Calculated properties

[r2SCAN+rVV10] trigonal MoS2Se2W [P3m1]: vib. entropy (50 K) = 10.8 J/(mol K), vib. entropy (100 K) = 40.2 J/(mol K), vib. entropy (200 K) = 103.8 J/(mol K), vib. entropy (298 K) = 153.0 J/(mol K), vib. entropy (600 K) = 250.8 J/(mol K), vib. entropy (1000 K) = 325.8 J/(mol K)
[DFT (r2SCAN)] hexagonal Al3PdPt2Zr3 [P-62m]: hull distance = 0.0 meV/atom, cohesive energy per atom = 5.84 eV/atom, density of states at the Fermi level = 0.25 per eV per atom, bare Sommerfeld coefficient = 5.40 mJ/(mol K²), ρ_calc = 8.86 g/cm3, formation energy per atom including spin-orbit coupling = -1.032 eV/atom
[DFT (r2SCAN)] amorphous Fe67Zr15Cu6Si12 (remark: a learned potential made the glass; some cells are partly ordered): vibrational entropy at 300 K = 3.63 k_B per atom, zero-point vibrational energy (ZPVE) = 36.8 meV/atom
[DFT (r2SCAN)] rhombohedral Ga2Mg3 [R-3c]: hull distance = 85 meV/atom, cohesive energy per atom = 2.24 eV/atom, density of states at the Fermi level = 0.35 per eV per atom, bare Sommerfeld coefficient = 4.10 mJ/(mol K²), ρ_calc = 3.49 g/cm3
[PBEsol+DMFT] cubic Laves phase YCo2 [Fd-3m], +0.8% biaxial strain in the (111) plane: electronic specific heat coefficient = 12.090 mJ/(mol K²); vs experiment: unstrained YCo2 (Fd-3m): Sommerfeld coefficient 36.3 mJ/(mol K²)
[DFT (r2SCAN)] tetragonal gallium antimonate (GaSbO4) [I41md]: C_V at 50 K = 9.6 J/(mol K), C_V at 100 K = 37.2 J/(mol K), C_V at 200 K = 81.0 J/(mol K), C_V at 298 K = 107.4 J/(mol K), C_V at 600 K = 136.2 J/(mol K), C_V at 1000 K = 144.6 J/(mol K)
[PBEsol+DMFT] trigonal Bi2LaMgNi2 [P-3m1]: electronic specific heat coefficient = 9.456 mJ/(mol K²)
[PBEsol+DMFT] (001)-oriented tetragonal As2Ni4Sc surface [P42/mnm], 3.7 Å thick film: electronic specific heat coefficient = 21.084 mJ/(mol K²)
[DFT (r2SCAN)] orthorhombic IrNbRhRu [Pmmm]: hull distance = 3 meV/atom, cohesive energy per atom = 6.82 eV/atom, density of states at the Fermi level = 0.69 per eV per atom, bare Sommerfeld coefficient = 6.48 mJ/(mol K²), ρ_calc = 13.93 g/cm3, formation energy per atom including spin-orbit coupling = -0.497 eV/atom
[DFT (r2SCAN)] monoclinic Mg2Pd8Sb [C2/m]: hull distance = 25 meV/atom, cohesive energy per atom = 3.99 eV/atom, density of states at the Fermi level = 0.36 per eV per atom, bare Sommerfeld coefficient = 9.3 mJ/(mol K²), ρ_calc = 9.85 g/cm3, formation energy per atom including spin-orbit coupling = -0.464 eV/atom
[DFT (r2SCAN)] orthorhombic Co2Ge3Y3 [Cmcm]: hull distance = 11 meV/atom, cohesive energy per atom = 4.91 eV/atom, density of states at the Fermi level = 0.32 per eV per atom, bare Sommerfeld coefficient = 6.08 mJ/(mol K²), ρ_calc = 6.54 g/cm3
[r2SCAN+rVV10] amorphous Ge9Si10As27Se54 (remark: a learned potential made the glass): vibrational entropy at 300 K = 4.59 k_B per atom, zero-point vibrational energy (ZPVE) = 31.4 meV/atom
[DFT (r2SCAN)] orthorhombic Ge6PdYb2 [Amm2]: hull distance = 94 meV/atom, cohesive energy per atom = 3.93 eV/atom, density of states at the Fermi level = 0.63 per eV per atom, bare Sommerfeld coefficient = 13.32 mJ/(mol K²), ρ_calc = 8.17 g/cm3, formation energy per atom including spin-orbit coupling = -0.442 eV/atom
[DFT (r2SCAN)] rhombohedral Ag2AuBaMg4 [R-3m]: hull distance = 99 meV/atom, cohesive energy per atom = 2.51 eV/atom, density of states at the Fermi level = 0.52 per eV per atom, bare Sommerfeld coefficient = 9.68 mJ/(mol K²), ρ_calc = 5.48 g/cm3, formation energy per atom including spin-orbit coupling = -0.256 eV/atom
[DFT (r2SCAN)] orthorhombic AsMgO5V [P212121]: vib. entropy (50 K) = 10.4 J/(mol K), vib. entropy (100 K) = 35.2 J/(mol K), vib. entropy (200 K) = 92.0 J/(mol K), vib. entropy (298 K) = 143.2 J/(mol K), vib. entropy (600 K) = 258.4 J/(mol K), vib. entropy (1000 K) = 353.6 J/(mol K)
[DFT (r2SCAN)] cubic Cr4TaV [F-43m]: hull distance = 205 meV/atom, cohesive energy per atom = 4.28 eV/atom, density of states at the Fermi level = 1.02 per eV per atom, bare Sommerfeld coefficient = 14.34 mJ/(mol K²), ρ_calc = 9.36 g/cm3, formation energy per atom including spin-orbit coupling = 0.151 eV/atom
[DFT (r2SCAN)] triclinic S10Ti5V [P-1]: hull distance = 2 meV/atom, cohesive energy per atom = 5.15 eV/atom, density of states at the Fermi level = 0.34 per eV per atom, bare Sommerfeld coefficient = 13.0 mJ/(mol K²), ρ_calc = 3.43 g/cm3
[PBEsol+DMFT] tetragonal LiPt2Ru [P4/mmm]: electronic specific heat coefficient = 9.712 mJ/(mol K²)
[DFT (r2SCAN)] tetragonal FeIr4Ti5 [P4/mmm]: hull distance = 38 meV/atom, cohesive energy per atom = 6.46 eV/atom, density of states at the Fermi level = 0.77 per eV per atom, bare Sommerfeld coefficient = 18.0 mJ/(mol K²), ρ_calc = 12.15 g/cm3, formation energy per atom including spin-orbit coupling = -0.799 eV/atom
[DFT (r2SCAN)] tetragonal tantalum monoarsenide (TaAs) [I41md]: hull distance = 0.0 meV/atom, cohesive energy per atom = 6.05 eV/atom, density of states at the Fermi level = 0.05 per eV per atom, bare Sommerfeld coefficient = 0.22 mJ/(mol K²), ρ_calc = 12.25 g/cm3, formation energy per atom including spin-orbit coupling = -0.636 eV/atom
[DFT (r2SCAN)] orthorhombic GeInLaSn [Pmmm]: hull distance = 66 meV/atom, cohesive energy per atom = 3.89 eV/atom, density of states at the Fermi level = 0.48 per eV per atom, bare Sommerfeld coefficient = 4.48 mJ/(mol K²), ρ_calc = 7.25 g/cm3, formation energy per atom including spin-orbit coupling = -0.526 eV/atom
[DFT (r2SCAN)] TaRh [P4/mmm]: lowest ω_opt(Γ) (< 0 if imaginary) = 137.2 1/cm, linear CTE α_avg (300 K) = 8.116 ppm/K, CTE perpendicular to c at room temperature = 10.72 ppm/K, linear thermal expansivity along c at room temperature = 2.909 ppm/K, Grüneisen parameter at room temperature = 2.406, C_p(300 K) = 49.80 J/(mol K)
[DFT (r2SCAN)] Fe2Pt8Au [C2/m]: hull distance = 57 meV/atom, cohesive energy per atom = 5.47 eV/atom, density of states at the Fermi level = 0.67 per eV per atom, bare Sommerfeld coefficient = 17.4 mJ/(mol K²), ρ_calc = 18.71 g/cm3, formation energy per atom including spin-orbit coupling = -0.160 eV/atom
[DFT (r2SCAN)] VRhPt [C2/m]: hull distance = 26 meV/atom, cohesive energy per atom = 5.78 eV/atom, density of states at the Fermi level = 0.57 per eV per atom, bare Sommerfeld coefficient = 4.02 mJ/(mol K²), ρ_calc = 13.7 g/cm3, formation energy per atom including spin-orbit coupling = -0.513 eV/atom